We ran r2SCAN on BN (P-6m2) and found that its crystallographic density Dx is 2.03 g cm⁻³, its signed distance to the hull of all other phases (positive above) is 8 meV per atom and its E_coh is 6.86 eV/atom. Experimentally, BN (F-43m) has a cohesive energy of 6.76 eV per atom (with the zero-point energy taken out). Experimentally, BN (phase not stated) has a density of 2.25 g/cm³ (ceramic, 0 to 5% porosity).
We ran r²SCAN+rVV10 on tetragonal KNbCl6 (P-4n2, tetragonal) and found that its crystallographic density Dx is 2.50 g cm⁻³ and its E_coh is 3.73 eV/atom.
We ran r²SCAN+rVV10 on monoclinic KSc2InSe4 (P2/m, monoclinic) and found that its crystallographic density Dx is 4.59 g cm⁻³, its signed distance to the hull of all other phases (positive above) is 15 meV per atom and its E_coh is 4.48 eV/atom.
We ran r2SCAN on LiCaAu (Pnma) and found that its crystallographic density Dx is 6.08 g cm⁻³, its signed distance to the hull of all other phases (positive above) is -28 meV per atom, its E_coh is 2.99 eV/atom and its Fermi-level density of states is 0.39 per eV per atom.
When tetragonal NaLaS4 (P4/nbm, tetragonal) is calculated with r2SCAN, the crystallographic density Dx is 3.54 g cm⁻³, the signed distance to the hull of all other phases (positive above) is 30 meV per atom and the E_coh is 4.20 eV/atom.
We ran r2SCAN on LaFe3CoP12 (R-3) and found that its crystallographic density Dx is 5.16 g cm⁻³ and its E_coh is 4.34 eV/atom.
When rhombohedral In2Te2Se (R3m, rhombohedral) is calculated with r²SCAN+rVV10, the crystallographic density Dx is 5.82 g cm⁻³ and the E_coh is 3.09 eV/atom.
When hexagonal FeWN2 (P6_3/mmc, hexagonal) is calculated with PBE, the crystallographic density Dx is 11.30 g cm⁻³, the signed distance to the hull of all other phases (positive above) is 96 meV per atom, the E_coh is 6.18 eV/atom and the Fermi-level density of states is 0.50 per eV per atom.
When tetragonal LiAuO (I4/mmm, tetragonal) is calculated with r2SCAN, the crystallographic density Dx is 9.11 g cm⁻³, the signed distance to the hull of all other phases (positive above) is 97 meV per atom and the E_coh is 3.69 eV/atom.
When cubic Ra2MgReO6 (Fm-3m, cubic) is calculated with r2SCAN, the crystallographic density Dx is 9.09 g cm⁻³, the signed distance to the hull of all other phases (positive above) is -14 meV per atom, the E_coh is 5.53 eV/atom and the Fermi-level density of states is 0.37 per eV per atom.
We ran r2SCAN on rhombohedral KFe(CN)3 (R3m, rhombohedral) and found that its crystallographic density Dx is 2.33 g cm⁻³, its signed distance to the hull of all other phases (positive above) is 66 meV per atom and its E_coh is 5.50 eV/atom.
We ran r2SCAN on cubic LiBH3 (Pa-3, cubic) and found that its crystallographic density Dx is 0.96 g cm⁻³, its signed distance to the hull of all other phases (positive above) is 32 meV per atom and its E_coh is 3.31 eV/atom.
We ran PBEsol on L12 AlCu3 and found that its crystallographic density Dx is 7.516 g cm⁻³, its mean nearest-neighbour distance is 2.571 Å, its a-axis lattice constant is 3.636 Å, its mean Cu–neighbor distance (12 nearest neighbors) is 2.571 Å and its mean Al–neighbor distance (12 nearest neighbors) is 2.571 Å.
We ran r2SCAN on LaTiNbO6 (C2) and found that its crystallographic density Dx is 5.27 g cm⁻³, its signed distance to the hull of all other phases (positive above) is 14 meV per atom and its E_coh is 6.95 eV/atom.
We ran r2SCAN on cubic Lu2NiIn (Fm-3m, cubic) and found that its crystallographic density Dx is 10.13 g cm⁻³, its E_coh is 4.29 eV/atom and its Fermi-level density of states is 0.43 per eV per atom.
When tetragonal NaBa2CmTe4 (I4/mmm, tetragonal) is calculated with r2SCAN, the crystallographic density Dx is 5.57 g cm⁻³, the signed distance to the hull of all other phases (positive above) is 80 meV per atom and the E_coh is 3.98 eV/atom.
We ran r2SCAN on tetragonal Gd2AuBi4 (P-4m2, tetragonal) and found that its crystallographic density Dx is 10.97 g cm⁻³, its signed distance to the hull of all other phases (positive above) is 55 meV per atom, its E_coh is 3.56 eV/atom and its Fermi-level density of states is 0.44 per eV per atom.
We ran r²SCAN+rVV10 on monoclinic NbMoO5Cl (P2_1/m, monoclinic) and found that its crystallographic density Dx is 4.35 g cm⁻³, its signed distance to the hull of all other phases (positive above) is 35 meV per atom and its E_coh is 5.83 eV/atom.
When cryolite-type Na3YF6 (P21/c) is calculated with r2SCAN, the crystallographic density Dx is 3.22 g cm⁻³, the signed distance to the hull of all other phases (positive above) is 63 meV per atom and the E_coh is 4.79 eV/atom.
When hexagonal Al3BN4 (P6_3mc, hexagonal) is calculated with PBEsol, the crystallographic density Dx is 3.322 g cm⁻³, the mean nearest-neighbour distance is 1.700 Å, the a-axis lattice constant is 5.969 Å, the lattice constant c is 4.789 Å, the mean Al–neighbor distance (4 nearest neighbors) is 1.887 Å and the mean B–neighbor distance (4 nearest neighbors) is 1.627 Å.
We ran r²SCAN+rVV10 on orthorhombic Sc2InCl2F5 (Amm2, orthorhombic) and found that its crystallographic density Dx is 2.99 g cm⁻³ and its E_coh is 5.18 eV/atom.
We ran r²SCAN+U on orthorhombic AcFeO3 (Imma, orthorhombic) and found that its crystallographic density Dx is 8.65 g cm⁻³ and its signed distance to the hull of all other phases (positive above) is -118 meV per atom.
We ran r2SCAN on Pt2TiSi (Cmcm) (no spin) and found that its crystallographic density Dx is 12.89 g cm⁻³, its E_coh is 6.12 eV/atom and its Fermi-level density of states is 0.51 per eV per atom.
We ran r²SCAN+U on orthorhombic CuCrO4 (Cmcm, orthorhombic) and found that its crystallographic density Dx is 4.28 g cm⁻³.